r2SCAN run on BaZnAsH [P3m1] finished: mass density = 5.61 g/cc, energy relative to competing phases = -75 meV per atom, cohesive energy per atom = 3.05 eV atom⁻¹
PBE run on Cu2InO4Sc [No. 164] (remark: doubtful) finished: static εr = 11.9
r²SCAN, for the best-conducting or the mean polarisation run on Sr14C38P7 [P-3], wavelength: 633, thickness: 10 finished: first plasmon energy Ep (best-conducting or mean polarisation) = 1.86 eV
WC run on CSi [No. 156] finished: calculated band gap Eg = 1.66 eV [experiment: CSi (2H, P63mc): band gap = 3.2 eV]
r2SCAN run on Be3CaEuO5 [No. 143] finished: calculated smallest valence-to-conduction band separation at the same k-point = 0.30 eV
r²SCAN+rVV10 run on Br6Se3W [No. 148] finished: volume per atom = 31.1 A^3/atom
r²SCAN+rVV10 run on ClInO [No. 59] finished: calculated band gap Eg = 3.08 eV
HSE06@PBE run on N2SiZn [No. 156], under biaxial strain of +2% in the (0001) plane finished: calculated band gap Eg = 2.05 eV
HSE06@PBE run on LiF [Fm-3m] finished: calculated band gap Eg = 11.44 eV [experiment: band gap = 13.6 eV (direct, at zone centre)]
PBEsol run on O6Pb2VY(010) [No. 38], 12.4 Å thin film finished: surface energy γ = 0.62 J/m2
r2SCAN run on LiO5V4 [No. 87] finished: mass density = 5.19 g/cc, energy relative to competing phases = -5 meV per atom, cohesive energy per atom = 5.83 eV atom⁻¹, density of states at the Fermi energy = 0.22 per eV per atom
PBE run on full-Heusler Pd2ScSn finished: mass density = 8.74 g/cc, energy relative to competing phases = -73 meV per atom, cohesive energy per atom = 4.54 eV atom⁻¹, density of states at the Fermi energy = 0.47 per eV per atom
PBEsol run on GeO2 [No. 141] (remark: doubtful) finished: lattice thermal conductivity parallel to c (300 K) = 28.98 W/(m·K) [experiment: GeO2 (P42/mnm): thermal conductivity = 52.9 W/(m K) (film, 1100 nm, along c, 300 K, time-domain thermoreflectance)]
r2SCAN run on NaBaSi2O6 [Fm-3m] finished: largest atomic magnetic moment = 0.16 Bohr magnetons, magnetization = 0.12 T, absolute DOS spin polarization at EF = 98 %, lowest energy among non-FM spin configurations, referenced to FM = 6 meV per magnetic atom
vdW-DF run on fcc Ca [No. 225] finished: volume per atom = 41.5 A^3/atom [experiment: volume = 43.34 Å³/atom (diffraction)]
r2SCAN run on AgF6Rb2Rh [No. 225] finished: mass density = 5.04 g/cc, energy relative to competing phases = -44 meV per atom, cohesive energy per atom = 3.77 eV atom⁻¹
HSE06 run on LiSnN [P3m1] finished: calculated smallest valence-to-conduction band separation at the same k-point = 2.12 eV
r²SCAN+rVV10 run on BiPaSb [No. 129] finished: cohesive energy per atom = 4.54 eV atom⁻¹
r2SCAN run on AuGa4Mg [No. 140] finished: net spin moment = 0.00 Bohr magnetons per atom
r²SCAN+rVV10 run on defect chalcopyrite Ga2Te4Zn finished: volume per atom = 30.1 A^3/atom
r2SCAN run on O2Sr [No. 62] finished: r2SCAN-calculated ε_inf = 3.07
r2SCAN run on HfHgSe4Tl2 [No. 15] finished: mh* along the lightest direction = 0.17 mₑ, hole effective mass in the heaviest direction = 0.69 mₑ, valence-band DOS effective mass = 0.35 mₑ, energy separation to the next band at the valence band maximum = 0.83 eV, minimum splitting between the top two valence bands near the VBM = 0.68 eV, splitting between the spin-up and spin-down valence band maxima = 0.00 eV
r²SCAN+rVV10 run on Bi2Te3, 2D sheet, two monolayers stacked with a 180° twist, tellurium above deeper-lying tellurium finished: binding energy per unit area between the two layers = 0.282 J/m2
GW (G0W0@PBE) run on cubic KO3Ta, -4.5% strain along [001], no Poisson relaxation finished: calculated band gap Eg = 3.31 eV [experiment: KO3Ta (Pm-3m): band gap = 3.5 eV (n-type)]
MACE-MPA-0 (machine-learned potential) run on beta-N4Si3 [No. 176], initial structure: P63/m finished: formation energy from the elements = -1.17 eV atom⁻¹ [experiment: formation enthalpy = -828 kJ/mol (powder, 298.15 K, fluorine combustion calorimetry)]
HSE06@PBE run on GaAlN2 [P4/mmm], at 10 GPa finished: calculated band gap Eg = 2.66 eV
r²SCAN+rVV10 run on Ag2Se3Si [No. 36] finished: volume per atom = 24.2 A^3/atom
RPBE run on Al2O3 [R3m] finished: calculated band gap Eg = 4.26 eV [experiment: Al2O3 (phase not stated): band gap = 8.7 eV]
r²SCAN+rVV10 run on TbTe5Tl4 [No. 166] finished: mass density = 8.00 g/cc, energy relative to competing phases = 68 meV per atom, density of states at the Fermi energy = 0.38 per eV per atom
r2SCAN run on Cd9Sc2Zr5 [No. 123] finished: mass density = 7.52 g/cc, energy relative to competing phases = 49 meV per atom, cohesive energy per atom = 3.03 eV atom⁻¹, density of states at the Fermi energy = 0.59 per eV per atom
PBEsol run on L11 CuPt, under biaxial strain of +3% in the (0001) plane finished: room-temperature resistivity = 4.0 μΩ cm
EAM (force field) run on Mo2TaW [No. 225] finished: lowest q = 0 optical phonon frequency ν_opt (minus sign if imaginary) = 160.3 1/cm